| compound | symmetry | case | measured | method | remark | volume [Å³ per atom] |
|---|---|---|---|---|---|---|
| Zr2ZnAl3 | P63/mmc | - | - | PET-OMAD-S (machine-learned potential) | - | 17.0 |
| Au6 Bi1 Pd5 | Immm | - | - | r2SCAN | - | 17.1 |
| F1 O2 | Cm | - | - | r2SCAN+rVV10 | - | 13.1 |
| Ge1 Hf2 | I4/mcm | ε_[001] = +0.5%, uniaxial | - | MACE-MPA-0 (machine-learned potential) | - | 19.4 |
| Cu1 La3 Zn2 | P4/mmm | - | - | r2SCAN | - | 25.7 |
| Li2 S3 Sn2 | C2/m | - | - | r2SCAN+rVV10 | - | 24.4 |
| KSr2PuBr8 | P2/m | - | - | r2SCAN+U | - | 38.4 |
| Ir1 Mg3 | P63/mmc | - | volume 18.43 Å³/atom (diffraction) | r2SCAN | - | 18.4 |
| La1 Li1 Np1 O5 | C2/c | - | - | r2SCAN | - | 14.7 |
| K2 Se5 | C2/m | at a pressure of 4 GPa | - | HSE06 | - | 25.5 |
| low-pressure Mg3BN3 | - | at a pressure of 8 GPa | Mg3BN3 (P63/mmc) at ambient pressure: volume 12.46 Å³/atom (diffraction) | PET-OMat-S (machine-learned potential) | - | 11.8 |
| Ag3 Au5 Pt4 | P-3m1 | - | - | r2SCAN | - | 16.6 |
| Bi5 Fe6 Mn8 Si4 | Cmmm | - | - | r2SCAN | - | 16.2 |
| GdVxTi1−xO3 (x = 0.125) | Pnma | disordered solid solution | - | r2SCAN+U | - | 11.8 |
| Li1 N2 O6 Rb1 | P212121 | - | - | r2SCAN | - | 14.2 |
| Ga1 Ir4 Mn3 | Pmmm | -2.4% biaxial strain parallel to (001) | - | PBEsol | doubtful | 12.9 |
| Ag3 C6 Cd1 N6 Rb1 | P312 | - | - | r2SCAN | - | 21.1 |
| Be1 K1 Se3 V1 | Cmcm | - | - | r2SCAN | - | 22.6 |
| Ga5 In1 Se3 Te3 | Cm | at a pressure of 1 GPa | - | rev-vdW-DF2 | - | 27.5 |
| Cd1 Pb1 S2 | P3m1 | - | - | r2SCAN | - | 29.9 |
| Co8 La1 Mg3 | R3m | - | - | r2SCAN | - | 14.4 |
| triclinic CuWO4 | - | - | volume 11.02 Å³/atom (diffraction) | PBE+D3 | - | 11.3 |
| O14 Ta6 Ti3 | P-1 | - | - | r2SCAN+U | - | 12.2 |
| Hf4Sb2AsP | P-3m1 | - | - | r2SCAN | - | 21.1 |